Simulation summary

Formula  Symmetry  Case  Theory  Remark  Result  measured
AgRb2AsCl6  Fm-3m  -  r²SCAN+rVV10  -  Vzz(Rb) 0.00 ×10²¹ V/m²; Vzz(Ag) 0.00 ×10²¹ V/m²; Vzz(As) 0.00 ×10²¹ V/m²; Vzz(Cl) 16.1 ×10²¹ V/m²; chlorine electric field gradient (EFG) asymmetry parameter 0.00; magnitude of the Cl quadrupole coupling constant 31.8 MHz  -
Al2Fe2Sb2O9  Pbam  -  r²SCAN+U  -  ρ 4.79 g/cm^3; signed distance to the hull of all other phases (positive above) 40 meV per atom  -
Cu2V2O7  P-1  at 300 K  DFT-r2SCAN  -  lattice thermal conductivity κL 2.9 W/(m·K); lattice thermal conductivity without isotope scattering 2.9 W/(m·K); polycrystalline lattice thermal conductivity (100 nm grain size) 2.3 W/(m·K); thermal diffusivity of the lattice 1.1 mm²/s; CV 2.53 MJ/(m³ K); heat-capacity-weighted mean anharmonic linewidth relative to frequency (%) 3.0  -
gamma-gallium(II) selenide  R3m  F replacing Se, site 3a at 0 0 0.29  DFT-HSE06  -  zero-phonon line for electron capture in charge state 0 0.93 eV; Franck-Condon shift dFC for capture of an electron by a center of charge 0 0.85 eV; mean phonon energy ħω for electron capture at q = 0 13 meV; HR factor S, lower limit (e⁻ capture, charge state 0) 64.8; classical electron capture barrier ΔEb (initial charge 0) 0.00 eV  -
Rh5RuTi6  Immm  -  DFT-r2SCAN  elastically unstable  elastic constant C11 297 GPa; elastic constant C12 169 GPa; elastic constant C13 168 GPa; elastic constant C22 278 GPa; elastic constant C23 160 GPa; elastic constant C33 264 GPa  -
Zn2NbHf3  P4/mmm  -  DFT-r2SCAN  -  V/N 19 Å³ per atom  -
CoMn2  C2/m  -  DFT-r2SCAN  -  incompressibility 115 GPa  -
C36H38  P-1  -  DFT-HSE06  -  computed min. direct gap 3.35 eV; bandgap calculated with spin–orbit coupling (SOC) 3.36 eV  -
C5H4ClNO2  P21/c  -  r²SCAN+rVV10  -  V/N 11 Å³ per atom  volume 11.40 Å³/atom (293 K, diffraction)
Bi2Sr2O2Te3  C2/m  neutral missing Sr atom, Sr-rich  r²SCAN+rVV10  -  energy of formation with atoms fixed at their unrelaxed positions 7.25 eV  -
ZrP2Se6  P42/m  -  DFT-HSE06  -  computed band gap Eg 1.7 eV  -
PbRh2Sc  Fm-3m  -  DFT-r2SCAN  -  shear modulus 46 GPa; elastic modulus 124 GPa  -
Ni3P (trinickel phosphide)  Cmcm  -  DFT-r2SCAN  -  transition temperature Tc calculated with μ* set to 0.10 0.00 K; transition temperature Tc calculated with μ* set to 0.16 0.00 K  -
Fe10O11(101) surface  P-1  O termination above Fe  r²SCAN+U  -  vertical relaxation of surface oxygen (negative towards the centre of the slab) 0.03 angstrom  -
Ca4EuO(BO3)3 (EuCOB)  Cm  -  DFT-r2SCAN  -  Eu 5d orbital occupancy per atom 1.2; occupied Eu 5d band center relative to the valence band maximum -2.87 eV; Eu 4f orbital occupancy per atom 6.2; occupied Eu 4f band center relative to the valence band maximum -0.94 eV; B 2p orbital occupancy per atom 1.1; occupied B 2p band center relative to the valence band maximum -4.65 eV  -
SnTiCa2Si2O10  P-1  missing Sn atom  r²SCAN with HSE06 band edges  -  (−3/−4) charge transition level above the VBM 2.59 eV; (−3/−4) charge transition level below the CBM 2.46 eV  -
La2ScRh4As3  P-4m2  -  DFT-r2SCAN  -  mean imaginary part of the interband dielectric function from 800 to 2500 nm 25  -
Pb3Y5  P63/mcm  -  DFT-r2SCAN  -  magnetic moment 0.1 Bohr magnetons per atom  -
AuPt4Cu4  Imm2  -  EAM (force field)  -  V/N 13 Å³ per atom  -
AsPO5  P212121  at 600 K  DFT-r2SCAN  -  upper cut-off frequency enclosing 50% of the integrated spectral thermal conductivity κ(ω) 90 cm-1; upper cut-off frequency enclosing 90% of the integrated spectral thermal conductivity κ(ω) 235 cm-1  -
FeRb2Br4  I4/mmm  -  DFT-HSE06  not the ground state  magnetic moment 0.6 Bohr magnetons per atom  -
Mn3Sb5O9I3  P-1  -  r²SCAN+U+rVV10 shifted to the HSE06 gap  -  index of refraction at 31° to the b-axis for a wavelength of 589 nm 2.20; principal index of refraction at λ = 589 nm with vibration direction 42° from c 2.29; 589 nm refractive index along an indicatrix axis inclined at 31° to a 2.47  -
PaRbS3  Pm-3m  interstitial Rb  r²SCAN+rVV10 with HSE06 band edges  further charges may be stable  emission FWHM at 300 K for hole capture in charge state 0 0.37 eV  -
Pa3NaCs4Se8  R-3m  -  r²SCAN+rVV10  -  ΔHf -1.6 eV per atom  -